formula; symmetry; system; functional; remark; result; lab value
Zn4Te3Se; P-43m; n-type carriers; PBEsol on HSE06 bands + spin-orbit coupling; -; "total DOS mass md* at room temperature 0.14 m₀; effective density of states (300 K) 0.14 ×10¹⁹ per cm³; model-predicted Seebeck coefficient α at a doping level of 1e18 cm⁻³ and T = 300 K -230 uV/K; PF_max (model, 300 K) 9.0 μW/(cm K²); electronic part of the relative permittivity (εel) 7.30; εs 10.0"; -
NaAuSn; Pnma; -; DFT (r2SCAN); -; calculated band gap in the presence of spin-orbit coupling 0.00 eV; -
C2N2O6S2; C2/c; at 6 GPa; rVV10; without LO-TO splitting; top zone-centre optical mode 1651 cm-1; -
Sc9In2Ga; P4/mmm; -; DFT (r2SCAN); -; "zz component of the In electric-field-gradient tensor in its principal axis system 0.38 ×10²¹ V/m²; EFG asymmetry parameter η at the In site 0.00; modulus of the indium nuclear quadrupole coupling e²Qq/h 7.04 MHz; maximum indium nuclear quadrupole resonance (NQR) frequency 1.17 MHz; zz component of the Ga electric-field-gradient tensor in its principal axis system -0.59 ×10²¹ V/m²; EFG asymmetry parameter η at the Ga site 0.00"; -
Ba2Si; Pnma; -; r2SCAN shifted to the HSE06 gap; -; "n(0) 4.10; electronic part of the relative permittivity (εel) 16.8; 589 nm refractive index 3.40; Δn (long-wavelength limit) 0.085; refractive-index anisotropy at 589 nm 0.108; direct absorption edge (α = 1 μm⁻¹) 0.36 eV"; -
C4H10N2O4; Pccn; ε_biax = +1% in the (010) plane; r2SCAN+D3(BJ); -; "lattice parameter a 7.701 angstrom; b-axis lattice constant 8.473 angstrom; lattice constant c 10.33 angstrom; crystallographic density Dx 1.480 g cm⁻³; mean distance to the closest neighbouring atom 1.119 angstrom; distance from oxygen to the closest atom in its first coordination shell 1.247 angstrom"; C4H10N2O4 (Pccn): a = 7.782, b = 8.642, c = 10.23 Å (293 K, diffraction, on the paper's own axes)
K3AgTe4; Immm; -; r2SCAN+rVV10; -; "L* value 67; a* value 12; CIELAB b* 15; CIELAB chroma C* 19"; -
Rh2TiAl; I4/mmm; -; DFT (r2SCAN); -; "interband ε2 at 0.5 eV 12; interband ε2 at 0.75 eV 15; interband ε2 at 1 eV 17; interband ε2 at 1.25 eV 17; interband ε2 at 1.5 eV 19; interband ε2 at 2 eV 21"; -
RbAg2AuS2; C2/m; -; hybrid DFT (HSE06); -; calculated energy gap 2.37 eV; -
LiBa4W2N7; P2/c; -; r2SCAN shifted to the HSE06 gap; -; "principal refractive index at 589 nm (axis inclined 9° to c) 2.45; n (E ∥ b, λ = 589 nm) 2.51; refractive index nearly perpendicular to (100) at a wavelength of 589 nm 2.53"; -
Bi2Te3 (0001) [R-3m] covered by Zn3P2 (101) [P4_2/nmc]; -; -; r2SCAN+rVV10; -; "interface separation energy 0.43 J/m^2; shortest interatomic distance across the interface 2.74 angstrom"; -
MnSnGe; I4mm; parallel magnetic moments; DFT (LDA); doubtful; cell volume per atom 15.8 Å³/atom; -
VMoO5; Cm; -; GW (G0W0@r2SCAN); -; "calculated smallest valence-to-conduction band separation at the same k-point 1.35 eV; calculated band gap in the presence of spin-orbit coupling 1.25 eV; Z_VBM 0.65; quasiparticle weight at the conduction band minimum 0.70"; VMoO5 (P4/n): optical gap 0.9 eV (direct allowed extrapolation, lower of two edges, photoacoustic spectroscopy), optical gap 0.9 eV (direct allowed plot, lower of two edges, photoacoustic spectroscopy)
Ca2PtSnO6; P2_1/c; missing O atom, on the 4e position, fractional coordinates 0.14, 0.2, 0.45; DD-RSH-CAM; -; "E(2-/-) - E_VBM 3.51 eV; E_CBM - E(2-/-) 0.19 eV"; -
CsLuCdTe3; Cmcm; -; r2SCAN + spin-orbit coupling; -; intrinsic thermopower at 900 K with a scattering rate proportional to the density of states 134 uV/K; -
C3H4BrCdN3S; P21/c; -; r2SCAN+rVV10; -; cell volume per atom 13.6 Å³/atom; volume 14.35 Å³/atom (296 K, diffraction)